DFT results

formula	symmetry	system	expt.	method	remark	result
LiGaTe₂	No. 92	-	LiGaTe2 (chalcopyrite, I-42d): band gap = 2.31 eV	DFT-HSE06	-	calculated band gap 2.15 eV
Li3VO4	Pmn21	-	-	DD-r2SCANH	-	excess of the least direct gap over the band gap by DD-r2SCANH 0.07 eV
TiAuAl	No. 194	-	-	r2SCAN+rVV10	-	density 9.28 g/cm³; cohesive energy 4.71 eV/atom; states at Fermi level 0.57 per eV per atom
TaMo	P4/nmm	-	-	DFT-r2SCAN	-	energy of formation -0.14 eV/atom
AcTe₂	No. 129	-	-	r2SCAN+rVV10, from the optical spectrum	-	plasma energy of the free electrons 4.66 eV
BeIBr	No. 25	temperature: 300, carriers: holes, doping: 19	-	derived from HSE06 and from r2SCAN's bands with HSE06's correction to the gap (with spin-orbit coupling)	-	calculated band gap with spin-orbit coupling 3.45 eV
Sc₃AsO₆	No. 147	-	-	r2SCAN+D4	-	energy of formation -3.22 eV/atom
TcSi	No. 221	-	-	DFT-PBE	-	net moment 0.00 μB/atom
LiFe(SO₄)F₂	No. 2	-	-	r2SCAN+U	-	density 2.87 g/cm³; energy above competing phases 16 meV/atom
MnAs₂O₆	No. 162	-	-	r2SCAN+rVV10	-	net moment 0.00 μB/atom
Tl₃NbO₄	No. 147	-	-	r2SCAN+rVV10	-	change of the mean refractive index with pressure 157.81 10⁻³ per GPa; largest stress-optic coefficient 34.8 per TPa; largest acousto-optic figure of merit for longitudinal sound 407.89 10⁻¹⁵ s³/kg; largest Brillouin figure n⁷p²/ρv 1616.6 10⁻⁹ m² s/kg
LiNbWO₆	No. 146	-	-	DFT-HSE06	-	calculated band gap 4.47 eV
HfNb₃B₈	No. 191	-	-	PET-OMAD-S (machine-learned potential)	-	elastic Debye temperature 761.4 K
wurtzite BP	No. 186	-	BP (F-43m): volume = 11.68 Å³/atom (diffraction)	MACE-MPA-0+D3(BJ) (machine-learned potential)	-	volume 11.4 Å³/atom
YZnGaO4	R3m	-	-	DFT-r2SCAN	-	volume 12.3 Å³/atom
Cs2RbCoCl6	Fm-3m	no spin	-	r2SCAN+rVV10	-	density 3.50 g/cm³; cohesive energy 3.33 eV/atom
HoCrO₄	No. 141	-	-	r2SCAN+U	4f moments left out; the magnetic order is undecided	net moment 0.17 μB/atom
Mn₄F₁₁	No. 1	-	-	r2SCAN+U	-	energy of formation -2.76 eV/atom
ordered W₀.₇₅Mo₀.₂₅	No. 123	-	-	EAM (force field)	-	volume 15.9 Å³/atom
β-Cu2HgI4	I-42m	-	volume = 32.45 Å³/atom (diffraction)	r2SCAN+rVV10	-	volume 32.1 Å³/atom
TlAuCl₄	No. 88	-	TlAuCl4 (C2/c): volume = 28.26 Å³/atom (diffraction)	r2SCAN+rVV10	-	volume 27.6 Å³/atom
ordered W₀.₅Mo₀.₅S₂	No. 6	-	-	PBE+D3(BJ)	-	energy of formation -0.99 eV/atom
ordered AuGa₀.₅Al₁.₅	No. 160	-	-	DFT-r2SCAN	-	share of sunlight that a flat surface absorbs 30 %; plasmonic quality −ε1/ε2 at 633 nm 0.91; reflectance at 633 nm 57 %; transmittance of daylight through a film 10 nm thick 55 %; contrast of the reflectance between polarisations at 633 nm 0 points; ratio of the second-greatest to the greatest of the three principal plasma energies 1
LiLaPd₂	No. 225	-	-	DFT-r2SCAN	-	net moment 0.00 μB/atom
V₄MoO₁₃	No. 1	-	-	DFT-HSE06	-	calculated band gap 2.89 eV
CaZnAl	No. 74	-	-	DFT-r2SCAN	-	calculated band gap 0.00 eV
Cs₂Ag₂CrS₄	No. 70	-	-	r2SCAN+rVV10	-	density 4.34 g/cm³; energy above competing phases 49 meV/atom; cohesive energy 3.50 eV/atom
NiCuAl₂	No. 123	-	-	PET-OMat-S (machine-learned potential)	-	lowest optical phonon at the zone centre (negative if imaginary) 90.32 cm⁻¹
delafossite CuAlO2	R-3m	+1% biaxial strain in the (0001) plane	unstrained CuAlO2 (delafossite, R-3m): thermal conductivity = 3.5 W/(m K) (298 K, bulk material)	DFT-PBEsol	doubtful	lattice thermal conductivity along the c axis at 300 K 65.82 W/(m K)
GdMg₂	No. 227	-	-	r2SCAN+rVV10	-	net moment 0.00 μB/atom
W₉O₂₅Cl₄	No. 2	-	-	DFT-r2SCAN	-	density 4.38 g/cm³; energy above competing phases 32 meV/atom; cohesive energy 6.04 eV/atom
Ag₂CdMnCl₆	No. 146	-	-	HSE03	-	calculated band gap 3.17 eV